Computed values

formula	space group	system	method	remark	result	lab value
CsRhTe2	#166	-	DFT-r2SCAN	-	lowest Γ-point phonon frequency excluding acoustic modes (imaginary reported as negative) 51.56 1/cm; mean κ_lat (T = 300 K) 2.142 W/(m K); κph(300 K) perpendicular to the c axis 2.534 W/(m K); lattice thermal conductivity κL along c at room temperature 1.358 W/(m K); Tr(κL)/3 at room temperature with zero isotopic mass variance 2.150 W/(m K)	-
K3O4Br	#139	-	DFT-r2SCAN	-	lowest Γ-point phonon frequency excluding acoustic modes (imaginary reported as negative) 38.10 1/cm	-
Pd2Cl5F3	#8	-	DFT-PBEsol	-	lowest Γ-point phonon frequency excluding acoustic modes (imaginary reported as negative) 58.82 1/cm	-
TiAlC2	P4/mmm	-	PET-OMAD-S (machine-learned potential)	-	lowest Γ-point phonon frequency excluding acoustic modes (imaginary reported as negative) 146.5 1/cm	-
KAgO2	#15	(001)-plane biaxial strain: +0.5%	DFT-PBEsol	-	lowest Γ-point phonon frequency excluding acoustic modes (imaginary reported as negative) 94.00 1/cm; relative permittivity εr (electronic contribution, averaged over directions) 3.819; isotropically averaged refractive index n(λ → ∞) 1.954	-
Cd5ZnSeS3Te2	#8	(010)-plane biaxial strain: -2%	Stillinger-Weber (force field)	-	lowest Γ-point phonon frequency excluding acoustic modes (imaginary reported as negative) 70.44 1/cm	-
ordered Ti2Mo0.5W0.5C2	#6	(001)-plane biaxial strain: +0.75%	DFT-r2SCAN	-	lowest Γ-point phonon frequency excluding acoustic modes (imaginary reported as negative) 127.4 1/cm	-
chalcopyrite CuInSe2	I-42d	-	SG4	-	lowest Γ-point phonon frequency excluding acoustic modes (imaginary reported as negative) 50.92 1/cm	-
Cu2CdGeS2Se2	#42	-3.6% biaxial strain in (001), no Poisson relaxation	DFT-PBEsol	-	lowest Γ-point phonon frequency excluding acoustic modes (imaginary reported as negative) 32.12 1/cm	-
InGa3N4	Amm2	-	DFT-PBEsol	-	lowest Γ-point phonon frequency excluding acoustic modes (imaginary reported as negative) 101.4 1/cm; mean κ_lat (T = 300 K) 77.93 W/(m K); Tr(κL)/3 at room temperature with zero isotopic mass variance 85.93 W/(m K)	In0.25Ga0.75N (alloy, P63mc): thermal conductivity 2.8 W/(m K) (film, 608 nm, 295 K, time-domain thermoreflectance)
In2B3As4Sb	#8	-	DFT-r2SCAN	-	lowest Γ-point phonon frequency excluding acoustic modes (imaginary reported as negative) 42.53 1/cm	-
V6Mo3MnCr2	#65	uniaxially strained by +2.4% along [010]	DFT-PBEsol	-	lowest Γ-point phonon frequency excluding acoustic modes (imaginary reported as negative) 148.4 1/cm	-
SrZnO2	#166	(10-10)-plane biaxial strain: +1%	r2SCAN+D4	-	lowest Γ-point phonon frequency excluding acoustic modes (imaginary reported as negative) 117.5 1/cm; relative permittivity εr (electronic contribution, averaged over directions) 3.196; isotropically averaged refractive index n(λ → ∞) 1.788	-
Sc2Mn2Ni3Ru	Fmmm	-	DFT-PBEsol	-	lowest Γ-point phonon frequency excluding acoustic modes (imaginary reported as negative) 44.56 1/cm	-
Ti2GaO	R3m	-	MACE-MPA-0 (machine-learned potential)	-	lowest Γ-point phonon frequency excluding acoustic modes (imaginary reported as negative) 104.8 1/cm	-
In3AlAs4	Amm2	-	DFT-r2SCAN	-	lowest Γ-point phonon frequency excluding acoustic modes (imaginary reported as negative) 45.43 1/cm; mean κ_lat (T = 300 K) 16.55 W/(m K); Tr(κL)/3 at room temperature with zero isotopic mass variance 16.57 W/(m K)	-
PbPO2Br	#107	-	PET-OMAD-S (machine-learned potential)	-	lowest Γ-point phonon frequency excluding acoustic modes (imaginary reported as negative) -494.3 1/cm	-
AlTe	R-3m	-	r2SCAN+D3(BJ)	-	lowest Γ-point phonon frequency excluding acoustic modes (imaginary reported as negative) 51.56 1/cm; relative permittivity εr (electronic contribution, averaged over directions) 7.037; mean κ_lat (T = 300 K) 11.84 W/(m K); κph(300 K) perpendicular to the c axis 17.04 W/(m K); lattice thermal conductivity κL along c at room temperature 1.443 W/(m K); Tr(κL)/3 at room temperature with zero isotopic mass variance 12.80 W/(m K)	-
Cu3WAs2	#115	at the lattice parameters of CrCu3As2	PET-OMat-S (machine-learned potential)	-	lowest Γ-point phonon frequency excluding acoustic modes (imaginary reported as negative) 66.88 1/cm	-
AgZnAlS3	#8	at the lattice parameters of AgZnGaS3	DFT-HSE06	-	lowest Γ-point phonon frequency excluding acoustic modes (imaginary reported as negative) 52.67 1/cm	-
Zr2CoSi2	#71	-	MACE-MPA-0 (machine-learned potential)	-	lowest Γ-point phonon frequency excluding acoustic modes (imaginary reported as negative) 140.7 1/cm	-
LiO8	Cm	-	DFT-PBEsol	doubtful: the cells may differ in a second way, such as a distortion that only some of them made, so their differences needn't come from the stated change	lowest Γ-point phonon frequency excluding acoustic modes (imaginary reported as negative) -41.07 1/cm	-
InGaAl2N4	C2/m	at 4 GPa	MACE-MPA-0 (machine-learned potential)	-	lowest Γ-point phonon frequency excluding acoustic modes (imaginary reported as negative) 112.5 1/cm	-
InAsS3	C2/m	-	HSE06+D3(BJ)	-	lowest Γ-point phonon frequency excluding acoustic modes (imaginary reported as negative) -131.2 1/cm	-
TaP	#109	(001)-plane biaxial strain: -0.8%	DFT (LDA)	-	lowest Γ-point phonon frequency excluding acoustic modes (imaginary reported as negative) 146.5 1/cm	-
AgIrS2	P-3m1	-	rev-vdW-DF2	-	lowest Γ-point phonon frequency excluding acoustic modes (imaginary reported as negative) 14.91 1/cm	-
LuTeCl	#129	-	DFT-HSE06	-	lowest Γ-point phonon frequency excluding acoustic modes (imaginary reported as negative) 57.50 1/cm	-
ordered AlP0.4As0.6	#119	(110)-plane biaxial strain: -2%	DFT-PBEsol	-	lowest Γ-point phonon frequency excluding acoustic modes (imaginary reported as negative) 73.55 1/cm	-
BaIrSiO6	#149	uniaxially strained by -2% along [11-20]	DFT-r2SCAN	-	lowest Γ-point phonon frequency excluding acoustic modes (imaginary reported as negative) 84.78 1/cm	-
PdNi2AgSn2	#65	-	MACE-MPA-0 (machine-learned potential)	-	lowest Γ-point phonon frequency excluding acoustic modes (imaginary reported as negative) 34.98 1/cm	-
Cu2SnS2Se	Imm2	-	DFT-r2SCAN	-	lowest Γ-point phonon frequency excluding acoustic modes (imaginary reported as negative) 64.40 1/cm; mean κ_lat (T = 300 K) 4.304 W/(m K); Tr(κL)/3 at room temperature with zero isotopic mass variance 4.344 W/(m K)	-
LaAgZnGa2	#119	-	DFT-HSE06	-	lowest Γ-point phonon frequency excluding acoustic modes (imaginary reported as negative) 61.80 1/cm	-